{"formula": "MgFe₆Ge₄ (magnesium iron germanide)", "case": "(0001) surface slab, about 13 Å thick (on the ordered crystal's own axes), with Si for the outermost Ge", "xc": "hybrid DFT (HSE06)", "magnetization M [μ_B/atom]": 1.44}
{"formula": "trigonal Mo₃MnIn₂C₂ (molybdenum manganese indium carbide)", "sg": "P3m1", "xc": "PET-OMat-S (machine-learned potential)", "formation energy from the elements [eV atom⁻¹]": -0.03}
{"formula": "LaZn2Al6", "sg": "P4/mmm", "xc": "DFT (r2SCAN)", "real relative permittivity (n² − k²) at 633 nm": -19, "dielectric loss factor ε″ at 633 nm wavelength": 43}
{"formula": "monoclinic Cu1 P3 Si2", "sg": "Cc", "xc": "HSE06 + spin-orbit coupling", "electrical conductivity per relaxation time σ/τ of the undoped material in its most conductive direction at 600 K [×10¹⁸ per Ω m s]": 0.0015, "electrical conductivity per relaxation time σ/τ of the undoped material in its most conductive direction at 900 K [×10¹⁸ per Ω m s]": 0.063, "relaxation-time-normalized conductivity at 600 K (undoped, second-highest principal value) [×10¹⁸ per Ω m s]": 0.00036, "relaxation-time-normalized conductivity at 900 K (undoped, second-highest principal value) [×10¹⁸ per Ω m s]": 0.019, "relaxation-time-normalized conductivity at 600 K (undoped, third-highest principal value) [×10¹⁸ per Ω m s]": 0.00036, "relaxation-time-normalized conductivity at 900 K (undoped, third-highest principal value) [×10¹⁸ per Ω m s]": 0.016}
{"formula": "Ca3Ni7Ag2", "sg": "R-3m", "xc": "DFT (r2SCAN)", "formation energy from the elements [eV atom⁻¹]": -0.07}
{"formula": "Ag(111) on W2B(101) (CuAl2 structure)", "xc": "r2SCAN+rVV10", "work of separation [J m⁻²]": 2.87, "effective work of adhesion min(W_sep, 2γ_metal) [J m⁻²]": 2.48, "contact angle θ [deg]": 0, "interface distance d_int [Å]": 2.21}
{"formula": "trigonal ordered GaAs₀.₂₅Sb₀.₇₅", "sg": "P3m1", "xc": "PET-OMat-S (machine-learned potential)", "lowest Γ-point phonon frequency excluding acoustic modes (imaginary reported as negative) [cm^-1]": 35.98}
{"formula": "orthorhombic Hg1 Mg3 S3 Te1", "sg": "Pmm2", "xc": "DFT-PBEsol", "lowest Γ-point phonon frequency excluding acoustic modes (imaginary reported as negative) [cm^-1]": 23.45}
{"formula": "InAlP2", "sg": "I-42d", "case": "+1.5% biaxial strain in the (001) plane", "xc": "PET-OMat-S (machine-learned potential)", "remark": "without LO-TO splitting", "maximum zone-center phonon frequency (no LO-TO splitting) [cm^-1]": 417}
{"formula": "monoclinic intermetallic NiIrZn", "sg": "C2/m", "xc": "DFT (r2SCAN)", "density of states at the Fermi energy [per eV per atom]": 0.59}
{"formula": "triclinic C₈H₁₄CaCl₂N₆O₄", "sg": "P1̄", "xc": "r2SCAN+rVV10", "atomic volume [Å^3/atom]": 10.7}
{"formula": "rhombohedral Cu1 Ge1 Ni2 O6", "sg": "R3", "xc": "r2SCAN+U", "ratio of bulk modulus to shear modulus": 2.52, "v_l [km s⁻¹]": 7.20, "transverse speed of sound [km s⁻¹]": 3.67, "mean sound velocity v_m [km s⁻¹]": 4.11, "characteristic Debye temperature Θ [K]": 579, "minimum phonon thermal conductivity [W/m-K]": 1.8}
{"formula": "tetragonal intermetallic Ni₂AgAl₃(110) slab", "sg": "P4/mmm", "case": "4.1 Å film", "xc": "MACE-MPA-0 (machine-learned potential)", "surface energy σ [J m⁻²]": 1.36}
{"formula": "triclinic C₁₆H₈F₄I₂N₂O₂", "sg": "P1̄", "xc": "r2SCAN+rVV10", "atomic volume [Å^3/atom]": 12.3, "measured": "volume 12.67 Å³/atom (90 K, diffraction)"}
{"formula": "orthorhombic Al2 F2 O8 P2 Sr1", "sg": "P2₁2₁2₁", "xc": "DFT (r2SCAN)", "remark": "signs depend on the cell's orientation", "EO coefficient r63 [pm/V]": 0.39, "EO coefficient r41 [pm/V]": -0.34, "EO coefficient r52 [pm/V]": 0.16}
{"formula": "monoclinic ordered Ga₀.₇₅Al₀.₂₅N", "sg": "Cm", "xc": "DFT (r2SCAN)", "ratio of bulk modulus to shear modulus": 1.70, "v_l [km s⁻¹]": 8.11, "transverse speed of sound [km s⁻¹]": 4.65, "mean sound velocity v_m [km s⁻¹]": 5.17, "characteristic Debye temperature Θ [K]": 689, "minimum phonon thermal conductivity [W/m-K]": 1.9}
{"formula": "orthorhombic intermetallic CrFe₅Rh₆", "sg": "Immm", "xc": "DFT (r2SCAN)", "atomic volume [Å^3/atom]": 13.5}
{"formula": "tetragonal C3 Ge1 Si4", "sg": "I4̄2m", "xc": "DFT (r2SCAN)", "atomic volume [Å^3/atom]": 12.5}
{"formula": "tetragonal intermetallic HfNbCu₂Sn₄", "sg": "P4mm", "xc": "DFT (r2SCAN)", "orbital-resolved DOS at E_F for Hf 5d (eV⁻¹ per Hf atom)": 0.47, "orbital-resolved DOS at E_F for Nb 4d (eV⁻¹ per Nb atom)": 0.70, "orbital-resolved DOS at E_F for Cu 3d (eV⁻¹ per Cu atom)": 0.049, "orbital-resolved DOS at E_F for Sn 5s (eV⁻¹ per Sn atom)": 0.009, "orbital-resolved DOS at E_F for Sn 5p (eV⁻¹ per Sn atom)": 0.11}
{"formula": "monoclinic intermetallic Ca₃Al₂", "sg": "C2/c", "xc": "DFT (r2SCAN)", "Im ε_inter at ħω = 0.5 eV": 35, "Im ε_inter at ħω = 0.75 eV": 35, "Im ε_inter at ħω = 1 eV": 31, "Im ε_inter at ħω = 1.25 eV": 42, "Im ε_inter at ħω = 1.5 eV": 25, "Im ε_inter at ħω = 2 eV": 12}
{"formula": "Mo3Rh2Co", "sg": "P-6m2", "case": "at 2 GPa", "xc": "DFT-PBEsol", "lowest Γ-point phonon frequency excluding acoustic modes (imaginary reported as negative) [cm^-1]": 75.31}
{"formula": "monoclinic Cr₅S₈ (chromium sulfide)", "sg": "C2/m", "case": "(201̄)-oriented surface, top layer a half-occupied layer of Cr, then 3 S", "xc": "DFT (r2SCAN)", "vertical relaxation of surface chromium (negative towards the centre of the slab) [Å]": -0.38}
{"formula": "orthorhombic ZrNiSi (zirconium nickel silicide)", "sg": "Imm2", "case": "(100)-oriented surface, 9.8 Å film", "xc": "DFT-PBEsol", "vacuum work function [eV]": 4.30}
{"formula": "triclinic Mn₂GaCrO₆ (manganese gallium chromium oxide)", "sg": "P1", "xc": "r2SCAN+U", "elastic stiffness constant C45 [GPa]": 0.2, "elastic stiffness constant C46 [GPa]": 4.6, "elastic stiffness constant C56 [GPa]": 5.5}